[DFT-r2SCAN] tetragonal ytterbium rhodium germanide (YbRh₂Ge₂) (space group I4/mmm): ρλ along the worst axis = 19.4 ×10⁻¹⁶ Ω m²
[DFT-r2SCAN] tetragonal indium aluminum antimonide (InAl₄Sb₅) (space group I4̄) (remark: doubtful): electron effective mass m* = 0.18 m_e
[r²SCAN+U+rVV10] rhombohedral rubidium manganese bromide (Rb₄MnBr₆) (space group R3̄c): G = 10.0 GPa, elastic modulus (E) = 25.0 GPa, lateral contraction ratio ν = 0.26, mass density = 3.78 g/cm^3, bulk modulus (K) = 17.1 GPa, Ranganathan–Ostoja-Starzewski anisotropy index = 0.13
[DFT-HSE06] amorphous O-Hf (33.3 at.% Hf, balance O), silicon-on-hafnium substitution (Si_Hf), site average (remark: this method missed its lab check; a learned potential made the glass; only 1 of 6 sites gave a value): ε_vert(-1→-2) − E_VBM = 5.42 eV, vertical defect level below Ec, charge state -1 to -2 = 0.01 eV
[DFT-r2SCAN] tetragonal Pd-Pt-Zn compound PdPt₃Zn₄ (space group P4/mmm): minimum optical phonon frequency ω_min at the Γ point (imaginary modes negative) = 52.59 cm^-1
[DFT-r2SCAN] LuInO3 (space group P63cm), at 300 K: phonon thermal conductivity (κph) = 9.4 W/(m·K), kL (no isotope scattering) = 9.4 W/(m·K), lattice contribution to the thermal conductivity with 100 nm grains = 4.8 W/(m·K), phonon thermal diffusivity = 3.8 mm²/s, isochoric heat capacity per unit volume = 2.46 MJ/(m³ K), specific-heat-weighted anharmonic phonon linewidth in percent of frequency = 2.1
[DFT-r2SCAN] rhombohedral LiTaO₃ (lithium metatantalate) (space group R3c), Sbᵢ diffusion, rhombohedral, net charge +5: energy barrier for migration within the (0 0 1) plane = 4.16 eV, 3D migration energy Em (upper bound) = 5.04 eV
[DFT-r2SCAN] trigonal Hf1 In1 O6 Sb1 (space group P3̄1c), temp. 300 K: phonon thermal conductivity (κph) = 9.5 W/(m·K), kL (no isotope scattering) = 9.6 W/(m·K), lattice contribution to the thermal conductivity with 100 nm grains = 5.3 W/(m·K), phonon thermal diffusivity = 3.8 mm²/s, isochoric heat capacity per unit volume = 2.53 MJ/(m³ K), specific-heat-weighted anharmonic phonon linewidth in percent of frequency = 1.2
[rev-vdW-DF2] monoclinic barium strontium calcium telluride (BaSr₂CaTe₄) (space group P2/m): calculated Eg = 1.56 eV
[DFT-HSE06] cubic Zr-Ag-In compound ZrAgIn (space group F4̄3m): volume = 22.5 Å3/atom
[DFT-r2SCAN] hexagonal La-Pd-In compound LaPd₂In₃ (space group P6/mmm): G = 42.1 GPa, elastic modulus (E) = 110 GPa, lateral contraction ratio ν = 0.30, mass density = 8.70 g/cm^3, bulk modulus (K) = 92.4 GPa, Ranganathan–Ostoja-Starzewski anisotropy index = 0.10
[r²SCAN+rVV10] monoclinic sodium protactinium plutonium telluride (Na₃Pa₂PuTe₆) (space group C2/m): Te 5s orbital occupancy per atom = 1.6, Te 5s-band center vs. VBM (occupied states) = -11.48 eV, Te 5p orbital occupancy per atom = 4.5, Te 5p-band center vs. VBM (occupied states) = -3.11 eV
[r²SCAN+rVV10] BiSb3Te3 (space group R-3m), (0001) surface: surface energy per unit area = 0.16 J m-2
[DFT-r2SCAN] YAgIn6 (space group Cmmm): CIE L* = 90, CIE 1976 a* coordinate = 0.00, CIE 1976 b* coordinate = 2, CIE 1976 a,b chroma = 2
[DFT-r2SCAN] tetragonal Ta-Nb-W compound Ta₃Nb₄W (space group P4/mmm): ε″ (interband, 0.5 eV) = 33, ε″ (interband, 0.75 eV) = 11, ε″ (interband, 1 eV) = 7.3, ε″ (interband, 1.25 eV) = 7.6, ε″ (interband, 1.5 eV) = 10, ε″ (interband, 2 eV) = 15
[r²SCAN+rVV10] Fm3̄m TiN (100) grown on Cmcm BaZnOS (010) (remark: this method failed a lab check: work of separation): work of separation = 0.55 J m-2
[r²SCAN, against HSE06's band edges] rhombohedral lithium zinc sulfide (Li₄Zn₃S₅) (space group R3m), phosphorus-on-sulfur substitution (P_S): position of the defect's donor level below E_CBM = 2.60 eV, ionisation energy of the defect's deepest level with respect to the closer band edge = 1.16 eV, acceptor ionisation energy (EA − EV) = 1.16 eV, classical barrier for nonradiative carrier capture = 1.11 eV
[DFT-r2SCAN] triclinic W-Al compound W₄Al₁₁ (space group P1̄): partial DOS of W 5d states at EF per eV and W atom = 0.72, partial DOS of Al 3p states at EF per eV and Al atom = 0.13
[r²SCAN+rVV10] C12H24N2S2 (space group P-1), at 1.5 GPa: harmonic average of the effective mass of holes over crystal directions = 6.715 m_e
[r²SCAN on a learned potential's paths] orthorhombic zirconium iron silicide (Zr₃Fe₂Si₃) (space group Cmcm), Siᵢ diffusion, path: the easiest: migration barrier = 3.02 eV
[DFT-r2SCAN] tetragonal Mg-Ni-Pd compound Mg₃NiPd₂ (space group P4/mmm): Mg–Ni nearest-neighbor distance = 2.64 Å, Mg–Pd nearest-neighbor distance = 2.72 Å
[DFT-r2SCAN] cubic cesium rubidium iridium oxide (Cs₂RbIrO₆) (space group Fm3̄m): calculated lowest direct band-gap energy E_dir = 0.682 eV
[DFT-r2SCAN] tetragonal lanthanum ruthenium platinum germanide (La₂RuPt₃Ge₄) (space group P4̄m2): avg. Bader charge (La) = 1.64 e, avg. Bader charge (Ru) = -0.42 e, avg. Bader charge (Pt) = -1.22 e, avg. Bader charge (Ge) = 0.20 e
[DFT-r2SCAN] zinc-blende gallium monophosphide: volume = 20.3 Å3/atom; vs measured: volume = 20.24 Å³/atom (diffraction)
[DFT-r2SCAN] tetragonal Sr-Ni-Pd-Sn compound Sr₂NiPd₃Sn₄ (space group P4̄m2): Sn 5p orbital occupancy per atom = 3.0, occupied Sn 5p band center relative to the Fermi level = -2.76 eV
[DFT-r2SCAN] monoclinic Rh-Pd-Ga compound RhPdGa₂ (space group C2/m): stiffness coefficient c46 = -3.7 GPa
[DFT-r2SCAN] rhombohedral sodium lithium gold bromide (NaLi₃Au₄Br₈) (space group R3̄m), +2.4% biaxial strain parallel to (0001), zero out-of-plane strain: E_strain = 2.651 meV/atom, average in-plane stress (tensile positive) = 0.629 GPa
[DFT-r2SCAN] monoclinic Bi₂Zr₂O₇ (bismuth zirconate) (space group P2₁): distance to the convex hull = 62 meV/atom, cohesion energy = 5.82 eV atom⁻¹, mass density = 7.46 g/cm^3, SOC-corrected formation energy = -2.475 eV atom⁻¹
[DFT-PBEsol] monoclinic yttrium aluminum indium nitride (Y₃Al₃In₂N₈) (space group P2/m): formation energy from the elements = -0.98 eV atom⁻¹
[DFT-r2SCAN] AlB3As4 (space group R3m), at 16 GPa: calculated Eg = 0.00 eV
[HISS] tetragonal Mn-Fe-Pt-Ni compound Mn₄FePtNi₄ (space group P4mm): electronic density of states near the Fermi level (within about 0.2 eV) = 0.194 states/eV per atom, electron spin polarization in an energy window around EF = 14.74 %, largest local magnetic moment (spin contribution) = 4.180 μ_B
[DSH] chalcopyrite beryllium silicon nitride (space group I4̄2d): calculated lowest direct band-gap energy E_dir = 5.705 eV